Calculated properties

crystal; space group; system; measured; theory; volume per atom [Å3/atom]
Sr4Bi3F17; R-3; -; -; r2SCAN+rVV10; 14.0
Rb2TiBr4F2; I4/mmm; -; -; r2SCAN+rVV10; 28.2
In5P2As2Sb; R3m; -; -; GFN1-xTB (tight binding); 28.5
LiZn4P3; R-3m; -; -; r2SCAN; 17.4
MgThNpO6; P-31c; -; -; r2SCAN+U; 14.1
Bi3AsSe6; R3m; +2% isotropic strain within the (0001) plane; -; GFN1-xTB (tight binding); 25.0
SrBiBS4; P21/m; -; -; r2SCAN; 21.9
Ca2Cu15Zn2; R-3m; -; -; r2SCAN; 13.8
Nb6IrSi; P-4m2; -; -; r2SCAN; 16.8
Nb2Mn; I4/mmm; -; -; r2SCAN; 15.6
PdTe; Fm-3m; +0.5% biaxial strain in the (001) plane; unstrained PdTe (P63/mmc): volume = 21.17 Å³/atom (diffraction); optB88-vdW; 22.9
RbNaZn2P2; P-3m1; -; -; r2SCAN+rVV10; 22.5
Co3Si2; P-3m1; -; -; r2SCAN; 11.2
RhSn4; P4/nbm; -; -; r2SCAN; 23.3
SrPt3Ge; P4/nmm; -; -; r2SCAN; 19.3
Ti5Mo; P-3m1; -; -; SevenNet-0 (machine-learned potential); 16.6